formula & space group & system & measured & method & calculated band gap [eV] \\
\hline
delafossite CuGaO2 & - & - & band gap = 2.55 eV (powder, optical absorption) & GGA-PBEsol & 0.93 \\
BiPdRhSc & No. 216 & - & - & r²SCAN & 0.00 \\
AlNaO8W2 & No. 164 & fixed InAlW2O8 cell & - & r²SCAN & 4.99 \\
B1 OZn & - & - & OZn (P63mc): band gap = 3.4 eV (298 K) & PBEsol+D3(BJ) & 0.80 \\
BiN2Y2 & No. 139 & - & - & GGA-PBEsol & 0.00 \\
Cu4Si4Zr3 & No. 71 & - & - & HSE & 0.00 \\
C7H10N2 & P21/c & - & - & HSE & 4.30 \\
PoRb4Se & No. 123 & - & - & HSE & 2.29 \\
Cs2HfClBr5 & I4mm & - & - & DD-RSH-CAM & 5.85 \\
F3Mg3N & No. 221 & - & - & GW (G0W0 from r2SCAN) & 7.05 \\
AuBiInNi3 & No. 156 & - & - & HSE & 0.00 \\
Cs5LaBi4Te10 & C2/m & - & - & r2SCAN+rVV10 & 1.75 \\
LiRh2Si2 & No. 127 & - & - & r²SCAN & 0.00 \\
LaMn2Sn2N & Cmmm & - & - & HSE & 0.00 \\
MgSn(AsO4)2 & C2/m & - & - & HSE & 3.68 \\
CaGaLaO4 & No. 62 & - & - & HSE & 5.15 \\